Computed values

| Compound | Space group | System | Method | Remark | Result | experiment |
|---|---|---|---|---|---|---|
| CaAg2F8 | I422 | mobile holes (h⁺) | r2SCAN+SOC | - | maximum PF/τ at 300 K 15 ×10¹⁰ W/(m K² s); maximum PF/τ at 600 K 27 ×10¹⁰ W/(m K² s); maximum PF/τ at 900 K 29 ×10¹⁰ W/(m K² s) | - |
| Fm-3m Au (111)/I-42m Zr3GeO8 (101) stack | - | - | r2SCAN+rVV10 with HSE06 band edges | this method failed a lab check: a barrier's change between two metals on one substrate | barrier height ΦBn 3.04 eV; barrier height ΦBp 2.67 eV | - |
| Cs4Sn3PbSb4 | P3m1 | -0.8% biaxial strain in the (10-10) plane | SevenNet-0 (machine-learned potential) | - | atomic volume 43.0 Å^3/atom | - |
| P-6m2 MoP (10-11)/I4/mcm Ba3TiS5 (001) junction | - | - | r2SCAN+rVV10 | this method failed a lab check: work of separation | W_sep 1.06 J/m^2 | - |
| Mg2CdZn2S5 | I-4m2 | - | DFT-r2SCAN | - | electron Fröhlich coupling constant 0.724; polaronic binding energy of a conduction electron 31 meV; electron polaron effective mass 0.26 m_0; average LO phonon energy 43 meV | - |
| amorphous Hf37La31Al25Zr7 oxide | - | - | r2SCAN+rVV10 | a learned potential made the glass | Cahill-Pohl minimum thermal conductivity at 300 K 0.89 W/m-K; Cahill–Pohl κ_min(T → ∞) 0.99 W/m-K; longitudinal speed of sound 4.95 km/s; shear wave velocity 2.57 km/s | - |
| HfTiVSe6 | Cm | -3% strain applied along the [010] axis | PBEsol+DMFT | - | highest long-lived on-site d-electron moment in the paramagnetic (PM) phase 1.089 Bohr magnetons; max. instantaneous d moment 2.025 Bohr magnetons; mass enhancement m*/m 1.822 | - |
| carbon dioxide (CO2) | R-3c | - | rev-vdW-DF2 | - | atomic volume 14.2 Å^3/atom | CO2 (Pa-3): volume 14.82 Å³/atom (150 K, diffraction) |
| CsAlP2SeS6 | C2 | - | DFT-HSE06 | - | calculated lowest direct bandgap 3.61 eV; calculated Eg^SOC 3.52 eV | - |
| Fe5Rh3 | Cmmm | - | DFT-r2SCAN | - | C44 82.0 GPa; C55 123 GPa; C66 125 GPa | - |
| Ti5Sn3B | P6_3/mcm | - | DFT-r2SCAN | - | interband part of Im ε(ω) at a photon energy of 0.5 eV 45; interband part of Im ε(ω) at a photon energy of 0.75 eV 28; interband part of Im ε(ω) at a photon energy of 1 eV 29; interband part of Im ε(ω) at a photon energy of 1.25 eV 22; interband part of Im ε(ω) at a photon energy of 1.5 eV 22; interband part of Im ε(ω) at a photon energy of 2 eV 20 | - |
| Cs2TcI6 | Fm-3m | - | r2SCAN+rVV10 | - | minimum technetium–iodine bond distance d_min 2.75 Å; minimum cesium–iodine bond distance d_min 4.03 Å | - |
| Ti8PtSn2 | C2/m | - | DFT-r2SCAN | - | plasma frequency ωp 1.72 eV; root-mean-square Fermi velocity 1.50 ×10⁵ m/s; product of resistivity and mean free path 27.5 ×10⁻¹⁶ Ω m²; minimum plasma frequency 1.62 eV; maximum Drude plasma frequency 1.83 eV; product of bulk resistivity and mean free path (ρ0λ) along the optimal axis 26.0 ×10⁻¹⁶ Ω m² | - |
| HfTiSi | P-62m | - | DFT-r2SCAN | - | bulk modulus K 151 GPa | - |
| SmNbN2 | Pnma | (112) face | DFT-r2SCAN | - | workfunction 3.48 eV | - |
| SrPd2F11 | I4/mcm | - | DFT-r2SCAN | - | Js 0.055 T; Fermi-level spin polarization -96 % | - |